DFT results

We ran r²SCAN+rVV10 on C5H13N3O3 [P-1, No. 2] (-2% (001) biaxial strain) and found that its volume is 8 Å³/atom. Measurements on unstrained C5H13N3O3 (P-1) find a volume of 9.02 Å³/atom (120 K, diffraction).
We ran DFT (r2SCAN) on Co1 Fe2 Mn6 [P2_1/m, No. 11] and found that its electrons per atom (filled shells, Mn 3d) is 5.7, its band centre from the Fermi level (filled shells, Mn 3d) is -2.96 eV, its electrons per atom (filled shells, Fe 3d) is 6.7, its band centre from the Fermi level (filled shells, Fe 3d) is -2.64 eV, its electrons per atom (filled shells, Co 3d) is 7.9 and its band centre from the Fermi level (filled shells, Co 3d) is -2.05 eV.
When TiIr2 [Cmmm] is calculated with r²SCAN+D3(BJ)-ATM, the volume is 14 Å³/atom.
We ran DFT (r2SCAN) on the (102) surface of AgTaF6 [P42/mcm] (ending in F over F and F, from the bulk band edges) and found that its surface electron affinity is 3.9 eV.
We ran r²SCAN + SOC on p-type carriers in rock-salt ScAs [Fm-3m, No. 225] (remark: The undoped crystal's own electrons and holes change the coefficient by 10 μV/K or more up to 10²¹ per cm³ at 300 K, up to 10²¹ at 600 K and up to 10²¹ at 900 K, and the second set's often at heavier doping and lower temperature too. Those values, of which some even have their sign reversed, hang on the overlap, and on giving electrons and holes the same relaxation time. r2SCAN can close a real gap. HSE06 gives these bands no gap) and found that its Seebeck coefficient at 600 K (doping 1e+18 per cm³) is -10 μV/K, its Seebeck coefficient at 600 K (doping 1e+19 per cm³) is -10 μV/K, its Seebeck coefficient at 600 K (doping 1e+20 per cm³) is -9 μV/K and its Seebeck coefficient at 600 K (doping 1e+21 per cm³) is 0 μV/K.
When Ga1 Ir3 Zn2 [Cmmm, No. 65] is calculated with DFT (r2SCAN), the electrons per atom (filled shells, Ga 4p) is 2.4 and the band centre from the Fermi level (filled shells, Ga 4p) is -4.62 eV.
When Ni1 Sc3 Si2 [Pnma, No. 62] is calculated with DFT (r2SCAN), the interband ε2 (3 eV) is 10 and the interband ε2 (5 eV) is 9.4.
We ran DFT (r2SCAN) on Ni8 Rh6 Zn1 [P-1, No. 2] and found that its site moments (Zn) is -0.03 μB.
We ran DFT (PBEsol) on wolframite-type MgWO4 [P2/c] and found that its lowest optical phonon at the zone centre (negative if imaginary) is 97.08 cm⁻¹.
When Au2 Ce1 Ge1 Zn1 [I4mm, No. 107] is calculated with DFT (r2SCAN), the sizes of spin moments (with spin-orbit coupling, Ce) is 1.00 μB.
We ran r²SCAN and r²SCAN+rVV10 on In1 Se3 [P1, No. 1] and found that its electronic permittivity is 8.09, its ionic permittivity is 4.04, its refractive index is 2.85, its birefringence is 0.424, its reflectance below the gap is 0.230 and its electronic polarisability is 19.4 Å³ per formula unit.
When Ca1 Si2 [P6/mmm, No. 191] (lattice parameters set to BaSi2 values) is calculated with PBEsol+U, the lowest optical phonon at the zone centre (negative if imaginary) is -174.5 cm⁻¹.
When O4 Sb2 Zn1 [P4_2/mbc, No. 135] is calculated with DFT (r2SCAN), the bulk modulus is 54 GPa.
When Ti2 Zn3 [I4/mmm, No. 139] is calculated with DFT (r2SCAN), the colour CIELAB (L*) is 76, the colour CIELAB (a*) is 2, the colour CIELAB (b*) is 2 and the colour CIELAB (C*) is 3.
We ran DFT (r2SCAN) on O12 Sc4 Zr3 [P1, No. 1] and found that its electron density of states mass is 4.9 m_e, its effective density of conduction states at 300 K is 2.8e+20 per cm³, its distance to the next conduction band is 0.03 eV, its hole mass is 5.7 m_e, its hole density of states mass is 9.0 m_e and its effective density of valence states at 300 K is 6.8e+20 per cm³.
We ran r²SCAN+rVV10 on KBi2Cl7 [P-1] and found that its volume is 28 Å³/atom.
We ran DFT (r2SCAN) on a random alloy of Al0.25Hf0.75B2 [P6/mmm] and found that its volume is 10 Å³/atom.
When F6 In1 K3 [Pn-3, No. 201] is calculated with DFT (r2SCAN), the distance to the next valence band is 0.00 eV.
We ran DFT (r2SCAN) on Cl1 O4 Tm3 [Cmcm, No. 63] and found that its electron density of states mass is 0.45 m_e, its effective density of conduction states at 300 K is 7.6e+18 per cm³, its distance to the next conduction band is 0.77 eV, its hole mass is 2.0 m_e, its hole density of states mass is 2.0 m_e and its effective density of valence states at 300 K is 7.2e+19 per cm³.
We ran hybrid DFT (HSE06) on Cd1 K3 O1 [Cm, No. 8] and found that its calculated band gap is 0.0 eV.
When Mg5 Pt1 Rh4 [P4/mmm, No. 123] is calculated with DFT (r2SCAN), the states at the Fermi level per eV per atom of its element (Rh 4d) is 0.55 and the states at the Fermi level per eV per atom of its element (Pt 5d) is 0.18.
We ran r²SCAN+rVV10 with HSE06 band edges on cubic ZrCoBi(110)/monoclinic HfS3(001) and found that its valence offset (film less substrate) is 0.873 eV and its conduction offset (film less substrate) is 0.231 eV.
When cubic Ta3Al2C(110)/rhombohedral RbDyS2(0001) is calculated with r²SCAN+rVV10 with HSE06 band edges (remark: this method failed a lab check: a barrier's change between two metals on one substrate; 4f levels left out), the electron barrier is 2.83 eV and the hole barrier is 0.311 eV.
We ran SCAN+rVV10 on a neutral B-site vacancy (next to 1 N) in As2 B2 Ga1 N1 [P3m1, No. 156] (54-atom cell, chemical potentials of the pure elements) (remark: doubtful: it includes the strain energy of another functional's geometry) and found that its formation energy is 2.4 eV.